In3SeF7 (P3m1) / r²SCAN+rVV10 / effective mass of electrons in the (001) plane: 0.53 m₀ / conduction-band effective mass along c: 0.63 m₀
ScMnP (P-62m) / r²SCAN+SOC / μ_orb of Sc (spins ∥ c): -0.003 Bohr magnetons
Lu2S2Te (Immm), (010) surface, 13.1 Å film / HISS (remark: doubtful: it includes the strain energy of another functional's geometry) / surface energy per unit area: 0.45 J/m²
TiAs2O6F2 (P-3) / SCAN0 / calculated bandgap: 5.84 eV
NbRh2Hg (I4/mmm), +2% biaxial strain in the (001) plane / PBEsol / lowest zone-centre optic mode frequency (negative when imaginary): 97.80 cm⁻¹
CsCe2AgSe4 (Cmcm) / r²SCAN+rVV10 / number of 5p electrons per cesium atom in filled states: 6.0 / mean energy of the filled cesium 5p states measured from the valence band edge: -8.63 eV / number of 4d electrons per silver atom in filled states: 9.8 / mean energy of the filled silver 4d states measured from the valence band edge: -4.42 eV / number of 5d electrons per cerium atom in filled states: 1.7 / number of 4f electrons per cerium atom in filled states: 1.2
NH4BAsO4F (Cc) / r²SCAN+rVV10 / valence-band density-of-states effective mass: 19 m₀ / effective density of states for holes at T = 300 K: 2e+21 per cm³ / VB1–VB2 splitting: 0.00 eV
BaSr2AlO4F (I4/mcm), La_Ba defect / r²SCAN with HSE06 band edges (remark: further charges may be stable) / N_unpaired (q = +1): 0.00 / N_unpaired (q = 0): 1
GaBP2 (P3m1) / r²SCAN / volume per atom: 15.8 Å^3/atom
HgTl6 (R-3) / r²SCAN+rVV10 / elongation of the equilibrium crystal habit: 1.04 / flatness of the equilibrium crystal habit: 1 / percentage of total facet area from the dominant form in the equilibrium morphology: 29 % / weighted surface energy of the Wulff shape: 0.485 J/m² / 5 nm particle formation energy: 0.112 eV per atom / Wulff crystal sphericity: 0.96
BiSbTe2Br2 (Pm) / vdW-DF3-opt2 / direction-averaged hole mass mh (harmonic mean): 0.788 m₀
SrSixGe1−xO3 (x = 0.75) (C2/c), chemically disordered alloy / HSE06 / calculated Eg (with SOC): 5.93 eV / calculated smallest direct band-gap energy Eg,dir: 6.07 eV / calculated bowing constant of the band gap: 1.09 eV
TbN (Fm-3m) / PBEsol / formation energy per atom: -1.78 eV per atom [measured: formation enthalpy -350 kJ/mol (powder, 298 K, oxide melt solution calorimetry)]
Mg3TeO6 (R3), Li_Mg defect, Wyckoff site 3a, (x, y, z) = (0, 0, 0.49), atomic chemical potentials minimizing the defect formation energy / r²SCAN with HSE06 band edges (remark: further charges may be stable) / defect formation energy with EF halfway between the VBM and CBM: 0.83 eV
Cd4As5P3 (P1) / HSE06 / volume per atom: 26.1 Å^3/atom
La2Y2Zn3Ga (R3m) / PET-OMat-S (machine-learned potential) / compression modulus: 50 GPa
FeCo2B (Pnma) / r²SCAN / Fe local moment: 2.79 Bohr magnetons / Co local moment: 1.51 Bohr magnetons / B local moment: -0.11 Bohr magnetons
Zn3InAlO6 (R3m) / r²SCAN / highest lattice vibrational frequency: 743 cm⁻¹ / maximum ωLO(Γ): 743 cm⁻¹ / average phonon frequency: 358 cm⁻¹ / Debye temperature from the first moment of the phonon density of states: 688 K / width of the widest forbidden frequency range between phonon bands: 0 cm⁻¹ / zero-point energy correction: 66.7 meV/atom
Zr8In (I4/mmm) / r²SCAN (remark: without LO-TO splitting) / maximum zone-center phonon frequency (no LO-TO splitting): 181 cm⁻¹
Ti2Cr3Si (R-3m) / r²SCAN / number of 3d electrons per titanium atom in filled states: 2.9 / mean energy of the filled titanium 3d states measured from the Fermi level: -1.35 eV / number of 3d electrons per chromium atom in filled states: 5.3 / mean energy of the filled chromium 3d states measured from the Fermi level: -1.75 eV / number of 3p electrons per silicon atom in filled states: 3.0 / mean energy of the filled silicon 3p states measured from the Fermi level: -3.80 eV
Na5LuW4O16 (I41/a) / r²SCAN / dNN(W–O): 1.76 Å / dNN(Na–O): 2.29 Å / dNN(Lu–O): 2.32 Å
LaIr2O6(0001) (P-31m) / r²SCAN / surface energy per unit area: 1.02 J/m²
Rb2MnSc2Te6 (C2/m) / r²SCAN+rVV10 / calculated bandgap: 0.00 eV
Zr2SnC MAX phase / LDA / density of states N(E) averaged over approximately EF ± 0.2 eV: 0.382 states/eV per atom
ZrTiSbP (P63mc) / r²SCAN / plasma energy ħω_p: 2.3 eV / Fermi velocity vF (rms): 0.36 ×10⁶ m/s / electron–phonon coupling-weighted log-average phonon energy ħω_log: 22 meV / λ-weighted rms phonon frequency √⟨ω²⟩: 27 meV / product λ⟨ω²⟩ of electron-phonon coupling strength and mean-square phonon energy: 100 meV² / median phonon energy weighted by α²F(ω)/ω: 25 meV
CaGaIrO6 (P-31c) / r²SCAN / logarithmic volume derivative of the magnetic moment: 0.22 / inverse volume compressibility: 97.7 GPa
Fe2CoGa (P4/mmm), Si_Ga defect, site fraction 1/8 / PBEsol / ΔE_sub: -0.67 eV
KHgSb (P63/mmc) / r²SCAN+rVV10 / formation energy per atom: -0.45 eV per atom
SrB2Se4 (Cccm) / r²SCAN (remark: doubtful) / direction-averaged hole mass mh (harmonic mean): 0.589 m₀
LaPtAuSi2 (P4/nmm) / r²SCAN (remark: metallic, and in good metals electrons carry most of the heat) / bulk-to-shear modulus ratio: 2.13 / vl: 4.65 km/s / shear wave velocity: 2.50 km/s / vm: 2.79 km/s / Debye temperature: 312 K / minimum lattice thermal conductivity κ_min: 0.76 W/m-K
Y5Pd2As (I4/mcm) / r²SCAN / spectral width of the hyperbolic regime: 0.00 eV / mean imaginary part of the interband dielectric function from 800 to 2500 nm: 38
CrWN2 (R3m), FM configuration / PBEsol / net spin moment: 0.39 μB/atom